compound & symmetry & system & theory & remark & result & expt. \\
\hline
MgSrBaTeO$_6$ & Cm & - & HSE06 & doubtful & computed min. direct gap 4.297 eV; hole effective mass (harmonic mean over directions) 1.183 m_0 & - \\
Ca$_2$OSe & P4/nmm & - & r²SCAN & - & computed min. direct gap 2.922 eV & - \\
Cd3ZnSSe3 & P3m1 & +0.75% uniaxial strain along [1-100] & PBE0-1/3 & - & computed min. direct gap 2.779 eV & - \\
CdPb$_5$S$_5$Se & P3m1 & uniaxial strain ∥ [0001]: +2%, transverse dimensions constant & HSE06 & - & computed min. direct gap 1.174 eV; E$_{strained}$ − E$_{unstrained}$ 2.312 meV/atom; uniaxial stress (tension positive) 1.203 GPa & - \\
Al$_2$GaP$_3$ & Cc & -2% [100] uniaxial strain & PBEsol+D3(BJ) & - & computed min. direct gap 1.728 eV & - \\
MgLiBN$_2$ & I$\bar{4}$m2 & - & GGA-PBEsol & - & computed min. direct gap 3.452 eV & - \\
Ca1 N1 O2 Ta1 & I4/mcm, no. 140 & (100) surface plane, t_film = 5.4 Å & HSE06 & - & computed min. direct gap 3.682 eV & bulk Ca1 N1 O2 Ta1 (alloy, Pnma): band gap = 2.44 eV \\
CdAsP & C2 & - & HSE06 & - & computed min. direct gap 1.777 eV & - \\